First-principles data

## CeAu₄ZnGa intermetallic (I4̄m2, No. 119)
GGA-PBEsol results
average volume per atom: 18.3 Å³/atom

## Ni₂AuIn intermetallic (Fm3̄m, No. 225)
HSE06 hybrid DFT results
computed electronic band gap: 0.00 eV

## HfTi₂C₃ (hafnium titanium carbide) (I4/mmm, No. 139)
r2SCAN+SOC results
remark: doubtful: it includes the strain energy of another functional's geometry
E_f: -1.02 eV per atom

## NbVO₄ (niobium vanadium oxide) (I4₁md, No. 109)
r2SCAN+U results
average spin moment per V atom including induced moments: 2 μ_B

## CsK₂Cu₂F₇ (cesium potassium copper fluoride) (I4/mmm, No. 139)
HSE06 hybrid DFT results
computed electronic band gap: 2.75 eV

## Ba₃W₂O₉ (barium tungsten oxide) (R3̄c, No. 167), holes
r2SCAN + spin-orbit coupling results
remark: The holes are so heavy that they may hop rather than move in bands, which the calculation assumes
peak relaxation-time-normalized power factor at 300 K: 6.0 ×10¹⁰ W/(m K² s)
peak relaxation-time-normalized power factor at 600 K: 6.6 ×10¹⁰ W/(m K² s)
peak relaxation-time-normalized power factor at 900 K: 6.2 ×10¹⁰ W/(m K² s)

## Zr₆IrTe₂ (zirconium iridium telluride) (P31m, No. 157), neutral vacancy on the Te sublattice, 27-atom cell, from the pure elements
HSE06 hybrid DFT results
remark: doubtful: it includes the strain energy of another functional's geometry
formation energy: 4.72 eV

## PbGe₄S₂Se₃ (R3m, No. 160)
HSEsol results
computed min. direct gap: 0.586 eV

## Ba2Pd6GeTe (C2/m)
r2SCAN meta-GGA results
mean Bader atomic volume of barium: 26.8 Å³
mean Bader atomic volume of palladium: 21.8 Å³
mean Bader atomic volume of germanium: 17.2 Å³
mean Bader atomic volume of tellurium: 28.1 Å³

## SrCa₃Cu intermetallic (P2₁/m, No. 11)
r2SCAN meta-GGA results
K0: 16 GPa

## NpIr₂Si₂ (neptunium iridium silicide) (P4/nmm, No. 129)
r2SCAN meta-GGA results
Np 6d partial density of states at the Fermi level per eV per Np atom: 0.54
Np 5f partial density of states at the Fermi level per eV per Np atom: 0.59
Ir 5d partial density of states at the Fermi level per eV per Ir atom: 0.30
Si 3p partial density of states at the Fermi level per eV per Si atom: 0.26

## 3C-Ag(111)/trigonal barium zincate (0001) interface
r2SCAN+rVV10 results
shortest film–substrate distance: 2.25 Å
dipole-induced potential shift at the interface: 0.864 eV

## A15 Nb₃Ir
r2SCAN meta-GGA results
largest phonon frequency in the Brillouin zone: 309 1/cm
mean phonon frequency: 166 1/cm
θD (from mean phonon frequency): 319 K
largest phonon DOS gap: 0 1/cm
phonon zero-point energy EZP: 30.9 meV atom⁻¹
cV(298 K): 0.200 J/g·K
expt.: Debye temperature = 377 K (calorimetric, specific heat)

## Rb₂LaBiSe₄ (rubidium lanthanum bismuth selenide) (P2/m, No. 10)
r2SCAN+rVV10 shifted to the HSE06 gap results
RI (long-wavelength limit): 2.56
high-frequency dielectric constant: 6.55
refractive index at 589 nm: 2.84
optical anisotropy Δn in the long-wavelength limit: 0.229
Δn(589 nm): 0.370
optical absorption edge at 1 μm⁻¹ (direct transitions only): 2.69 eV

## Ag6SnF12 (R-3)
r2SCAN meta-GGA results
mean Bader atomic volume of silver: 18.4 Å³
mean Bader atomic volume of tin: 9.3 Å³
mean Bader atomic volume of fluorine: 14.0 Å³

## ZnSiAsP (I2₁2₁2₁, No. 24)
r2SCAN meta-GGA results
computed smallest valence-to-conduction band separation at the same k-point: 1.48 eV